r2SCAN+rVV10 run on calcium mercury tin arsenide CaHgSn₂As₄ (I4̄) finished: elastic shear modulus = 9 GPa, elastic modulus = 26 GPa
r²SCAN run on hafnium silicide Hf₃Si (Pm3̄n) finished: elastic shear modulus = 58.5 GPa, elastic modulus = 151 GPa, Poisson's ratio σ = 0.29, density ρ = 12.1 g/cm3, bulk modulus of elasticity = 123 GPa, universal anisotropy = 0.70
r²SCAN run on Nb-Au compound Nb₂Au (Fmmm) finished: elastic shear modulus = 50.2 GPa, elastic modulus = 138 GPa, Poisson's ratio σ = 0.37, density ρ = 12 g/cm3, bulk modulus of elasticity = 179 GPa, universal anisotropy = 1.4
r²SCAN run on Ti-Ag-Au-In compound TiAgAuIn (I4̄m2) finished: elastic shear modulus = 30.6 GPa, elastic modulus = 84.5 GPa, Poisson's ratio σ = 0.38, density ρ = 10.7 g/cm3, bulk modulus of elasticity = 118 GPa, universal anisotropy = 7.7
r²SCAN run on Er-Mg-Pd compound ErMgPd (P6̄2m) finished: elastic shear modulus = 20.3 GPa, elastic modulus = 56.0 GPa, Poisson's ratio σ = 0.38, density ρ = 7.85 g/cm3, bulk modulus of elasticity = 79.7 GPa, universal anisotropy = 0.22
r²SCAN run on Rh3In3Ga (R-3m) finished: elastic shear modulus = 45.5 GPa, elastic modulus = 124 GPa, Poisson's ratio σ = 0.36, density ρ = 9.73 g/cm3, bulk modulus of elasticity = 147 GPa, universal anisotropy = 2.4
r²SCAN run on YPdZnSi2 (I-4m2) finished: elastic shear modulus = 70.4 GPa, elastic modulus = 178 GPa, Poisson's ratio σ = 0.26, density ρ = 6.26 g/cm3, bulk modulus of elasticity = 123 GPa, universal anisotropy = 0.19
r2SCAN+rVV10 run on C₁₃H₁₅NOS₂ (P2₁) finished: elastic shear modulus = 4.0 GPa, elastic modulus = 10.4 GPa, Poisson's ratio σ = 0.32, density ρ = 1.44 g/cm3, bulk modulus of elasticity = 9.4 GPa, universal anisotropy = 2.4
r2SCAN+rVV10 run on AgTa4S8 (Pm) finished: elastic shear modulus = 33.9 GPa, elastic modulus = 86.2 GPa, Poisson's ratio σ = 0.27, density ρ = 7.11 g/cm3, bulk modulus of elasticity = 53.3 GPa, universal anisotropy = 5.1
r²SCAN run on Sc3MgO (Pmmm) finished: elastic shear modulus = 49.5 GPa, elastic modulus = 123 GPa, Poisson's ratio σ = 0.24, density ρ = 3.13 g/cm3, bulk modulus of elasticity = 76.6 GPa, universal anisotropy = 1.3
r²SCAN run on Ti-Ni-Pt compound Ti₂Ni₉Pt (P4/mmm) finished: elastic shear modulus = 90.7 GPa, elastic modulus = 239 GPa, Poisson's ratio σ = 0.32, density ρ = 9.83 g/cm3, bulk modulus of elasticity = 216 GPa, universal anisotropy = 1.1
r²SCAN run on La-Ir-Zn compound La₂Ir₂Zn₃ (C2/m) finished: elastic shear modulus = 35.4 GPa, elastic modulus = 94.9 GPa, Poisson's ratio σ = 0.34, density ρ = 10.1 g/cm3, bulk modulus of elasticity = 95.9 GPa, universal anisotropy = 0.93
r2SCAN+rVV10 run on InTe₂Se (P2₁/m) finished: elastic shear modulus = 12 GPa, elastic modulus = 32 GPa
r²SCAN run on Sr5Al5Ge (P-6m2) finished: elastic shear modulus = 23.2 GPa, elastic modulus = 58.1 GPa, Poisson's ratio σ = 0.25, density ρ = 3.48 g/cm3, bulk modulus of elasticity = 39.0 GPa, universal anisotropy = 0.03
r²SCAN run on Ba2Ti6O13 (C2/m) finished: elastic shear modulus = 71 GPa, elastic modulus = 182 GPa
r²SCAN run on manganese cobalt germanide Mn₆Co₅Ge (Cmmm) finished: elastic shear modulus = 100 GPa, elastic modulus = 227 GPa
r²SCAN run on Hf₄C₂AsSe (P6̄m2) finished: elastic shear modulus = 120 GPa, elastic modulus = 294 GPa, Poisson's ratio σ = 0.22, density ρ = 11.7 g/cm3, bulk modulus of elasticity = 175 GPa, universal anisotropy = 0.13
r²SCAN run on hafnium tantalum carbide HfTaC₂ (R3̄m) finished: elastic shear modulus = 220 GPa, elastic modulus = 528 GPa, Poisson's ratio σ = 0.20, density ρ = 13.6 g/cm3, bulk modulus of elasticity = 294 GPa, universal anisotropy = 0.09 [experiment: HfTaC2 (alloy, Fm-3m): Young's modulus 523.8 GPa; Ta0.5Hf0.5C (alloy, rock salt, Fm-3m): density 13.6 g/cm³ (X-ray diffraction)]
r2SCAN+rVV10 run on strontium tin telluride Sr₃SnTe₄ (P4/mmm) finished: elastic shear modulus = 23.0 GPa, elastic modulus = 57.6 GPa, Poisson's ratio σ = 0.25, density ρ = 5.16 g/cm3, bulk modulus of elasticity = 38.5 GPa, universal anisotropy = 1.6
r²SCAN run on scandium indium sulfide ScIn₃S₆ (P3̄1c) finished: elastic shear modulus = 9 GPa, elastic modulus = 23 GPa
r²SCAN run on nickel(II) sulfide (P6₃/m) finished: elastic shear modulus = 27.7 GPa, elastic modulus = 75.2 GPa, Poisson's ratio σ = 0.36, density ρ = 4.14 g/cm3, bulk modulus of elasticity = 85.7 GPa, universal anisotropy = 0.18 [experiment: NiS (millerite, R3m): density 5.5 g/cm³ (given as specific gravity); NiS (phase not stated): bulk modulus 156 GPa]
r²SCAN run on Sr3Ir2Zn4 (C2/m) finished: elastic shear modulus = 18.7 GPa, elastic modulus = 49.9 GPa, Poisson's ratio σ = 0.34, density ρ = 7.17 g/cm3, bulk modulus of elasticity = 49.7 GPa, universal anisotropy = 1.1
r²SCAN run on Sr-Sc-Pt compound SrSc₂Pt₂ (I4/mmm) finished: elastic shear modulus = 25.0 GPa, elastic modulus = 68.3 GPa, Poisson's ratio σ = 0.36, density ρ = 8.09 g/cm3, bulk modulus of elasticity = 84.1 GPa, universal anisotropy = 0.21
r2SCAN+rVV10 run on C12H8MnN8 (P21) finished: elastic shear modulus = 5.1 GPa, elastic modulus = 13.9 GPa, Poisson's ratio σ = 0.36, density ρ = 1.75 g/cm3, bulk modulus of elasticity = 16.2 GPa, universal anisotropy = 4.9
GGA-PBEsol run on V-Cr-Pt compound VCrPt₄ (Pmmn) finished: elastic shear modulus = 132 GPa, elastic modulus = 339 GPa
r2SCAN+rVV10 run on copper(II) tetrafluoroborate (C2/m) finished: elastic shear modulus = 9.6 GPa, elastic modulus = 24.5 GPa, Poisson's ratio σ = 0.28, density ρ = 3.14 g/cm3, bulk modulus of elasticity = 14.6 GPa, universal anisotropy = 3.0
r²SCAN run on Sc-Cr-Mn compound Sc₂CrMn₃ (C2) finished: elastic shear modulus = 47.7 GPa, elastic modulus = 114 GPa, Poisson's ratio σ = 0.20, density ρ = 4.83 g/cm3, bulk modulus of elasticity = 63.1 GPa, universal anisotropy = 0.25
r²SCAN run on Mg-Ga-Sn compound MgGa₂Sn (P4/mmm) finished: elastic shear modulus = 9.2 GPa, elastic modulus = 26.0 GPa, Poisson's ratio σ = 0.42, density ρ = 5.71 g/cm3, bulk modulus of elasticity = 54.2 GPa, universal anisotropy = 2.0
r²SCAN run on Y-Pt-Cu-In compound Y₃Pt₂CuIn₃ (P6̄2m) finished: elastic shear modulus = 44.5 GPa, elastic modulus = 116 GPa, Poisson's ratio σ = 0.31, density ρ = 9.23 g/cm3, bulk modulus of elasticity = 100 GPa, universal anisotropy = 0.94
r²SCAN run on Y-Ga compound Y₃Ga₅ (Pnma) finished: elastic shear modulus = 40.0 GPa, elastic modulus = 102 GPa, Poisson's ratio σ = 0.28, density ρ = 6.06 g/cm3, bulk modulus of elasticity = 76.8 GPa, universal anisotropy = 0.43
r2SCAN+U run on rhodium tantalum vanadium oxide RhTaVO₆ (P4₂nm) finished: elastic shear modulus = 105 GPa, elastic modulus = 277 GPa
r2SCAN+rVV10 run on Hg₂SnSiP₄ (I4̄) finished: elastic shear modulus = 37 GPa, elastic modulus = 96 GPa